Calculated properties

Sn₂Au₃Ca₂ (space group C2/m), neutral vacancy on the Sn sublattice (V_Sn) (11-fold site), 42-atom host supercell, chemical potentials taken from the elemental phases by WC (remark: doubtful: it includes the strain energy of another functional's geometry) => E_f 2.69 eV
calcium tungsten oxide (CaWO₄) (space group I4₁/a), for T = 300 K by r2SCAN => median phonon MFP for thermal transport 11 nm, median vg of heat-carrying phonons 2.3 km s⁻¹, median heat-carrier lifetime 4.7 ps
ZnCa (space group Pm3̄m) by SevenNet-l3i5 (machine-learned potential) => volume per atom 25.1 Å³ per atom
ScZrN2 (space group P4/mmm) by HISS => min. optical phonon freq. at Γ (imag. as negative) 258.6 cm⁻¹
AgNiCoSb₄ (space group C2/m), +1% biaxial strain in (010), no Poisson relaxation by LDA => DOS within ~0.4 eV of EF 0.591 states/eV per atom
CdMg₂Te₃ (space group Cc) by r2SCAN+rVV10 => crystallographic density Dx 4.46 g/cm^3, ΔE vs. competing phases 2 meV atom⁻¹, cohesive energy 2.94 eV per atom
Ir₅La₂Ge₃ (space group Ibam) by r2SCAN => Fermi-level density of states g(EF) in the presence of SOC 0.61 per eV per atom
CuAl2Cr3S8 (space group R3m) by r2SCAN => ⟨μ_spin(Cr)⟩ including induced moments 3 Bohr magnetons
magnesium metasilicate post-perovskite (space group Cmcm), -1% uniaxial strain parallel to [010] by PBEsol => min. optical phonon freq. at Γ (imag. as negative) 215.3 cm⁻¹, ε∞ (isotropic average) 3.422, direction-averaged n(0) 1.850 [lab value: unstrained MgSiO3 (Pbca): electronic permittivity 2.76 (along a, 60 K, polarised infrared reflectance); unstrained MgSiO3 (clinoenstatite): refractive index 1.66 (at 589 nm, single value)]
HfNiTe₂ (space group Cmce) by r2SCAN+rVV10 => layer exfoliation energy 21.6 meV Å⁻², exfoliation energy per atom 71 meV atom⁻¹, monolayer density of states at the Fermi level 0.14 per eV per atom, single-layer band overlap 0.34 eV, monolayer WF 4.70 eV
Sn₃As₂S₆ (space group P3̄) by r2SCAN + SOC (remark: The undoped crystal's own electrons and holes change the coefficient by 10 μV/K or more up to 10¹⁸ per cm³ at 600 K and up to 10¹⁹ at 900 K, and the second set's often at heavier doping and lower temperature too. Those values hang on the gap, and on giving electrons and holes the same relaxation time. r2SCAN usually makes a gap too narrow. HSE06 gives these bands a gap of 0.76 eV) => intrinsic Seebeck coefficient at 300 K 254 μV K⁻¹, intrinsic Seebeck coefficient at 600 K 124 μV K⁻¹, intrinsic Seebeck coefficient at 900 K 78 μV K⁻¹
Lu2Se3 (space group P21/m) by r2SCAN (remark: doubtful) => ε∞ (isotropic average) 7.690, direction-averaged n(0) 2.773
Mo₂Te₃Se (space group P3m1) by HSE06 + SOC => intrinsic Seebeck coefficient at 600 K -256 μV K⁻¹, intrinsic Seebeck coefficient at 900 K -183 μV K⁻¹
cubic indium(III) arsenide (space group F4̄3m), antisite As on the In sublattice (As_In) by r2SCAN+rVV10 with HSE06 band edges (remark: further charges may be stable) => unpaired electron count at charge +2 0.00, unpaired electron count at charge +1 1
Co2Si-type Ni₂Ge(001)/tetragonal MoO₂(101) stack by r2SCAN+rVV10 => ideal work of separation (W_sep) 2.38 J/m^2, shortest interatomic distance across the interface 1.83 Å
cubic perovskite NiLaO₃ by r2SCAN+U => ΔHf -2.46 eV per atom
Zn₂Mg₃S₃Se₂ (space group R3m), under 1 GPa pressure by PBEsol => volume per atom 22.2 Å³ per atom
Bi₁₂YO₂₀ (211) surface (space group I23) by r2SCAN => surface energy per unit area 0.41 J/m^2
KNN (KNaNb₂O₆) (space group Pm) by HSE06 => calculated band-gap energy 3.35 eV
Cd3Zn2TeSe4 (space group Imm2) by r2SCAN+rVV10 => shear modulus 19 GPa, Young's modulus (Y) 51 GPa
gallium(II) sulfide (GaS) (space group P6̄m2) by r2SCAN+rVV10 and r2SCAN (remark: signs depend on the cell's orientation) => d22 coefficient 1.6 pC/N
Ir₂Mn (space group Cmcm) by HSE06 (remark: not the ground state; doubtful: it includes the strain energy of another functional's geometry) => ΔHf 0.63 eV per atom
GaPd₁₂Sb₃ (space group P4/mmm) by r2SCAN => plasma frequency 3.17 eV, Fermi-surface rms average of vF 3.55 ×10⁵ m/s, resistivity–mean free path product (ρλ) 19.1 ×10⁻¹⁶ Ω m², lowest free-carrier plasma energy 2.54 eV, largest principal plasma frequency 3.45 eV, resistivity scaling figure of merit ρλ for the best axis 16.1 ×10⁻¹⁶ Ω m²
Mn2ZnGa2 (space group C2/m) by r2SCAN => density of states at the Fermi energy 0.44 per eV per atom